{"compound": "RuCoNiAl3", "space_group": "#99", "method": "SevenNet-0 (machine-learned potential)", "lowest zone-center optical phonon frequency (negative if imaginary) [cm⁻¹]": 101.6}
{"compound": "Na2W2O7", "space_group": "Cmc21", "method": "r²SCAN", "atomic volume [Å³ per atom]": 12.6, "experiment": "Na2W2O7 (Cmce): volume 14.36 Å³/atom (diffraction)"}
{"compound": "alpha-Sn", "space_group": "#227", "system": "+1% biaxial strain in the (001) plane", "method": "PBEsol", "atomic volume [Å³ per atom]": 35.1, "experiment": "unstrained Sn (Fd-3m): volume 34.19 Å³/atom (diffraction)"}
{"compound": "CaThB2N2", "space_group": "Amm2", "method": "PBEsol", "phonon-limited electrical resistivity at 300 K in the lowest-resistivity direction [μΩ-cm]": 19.04, "ratio of the largest to the smallest principal resistivity": 4.00, "electron-phonon resistivity at 77 K in the Ziman approximation [μΩ-cm]": 2.03, "temperature coefficient of resistivity (TCR) due to electron-phonon scattering at 300 K [% per K]": 0.48, "electron mean free time in the Drude model at 300 K [fs]": 10.1, "PBEsol plasma energy [eV]": 3.98}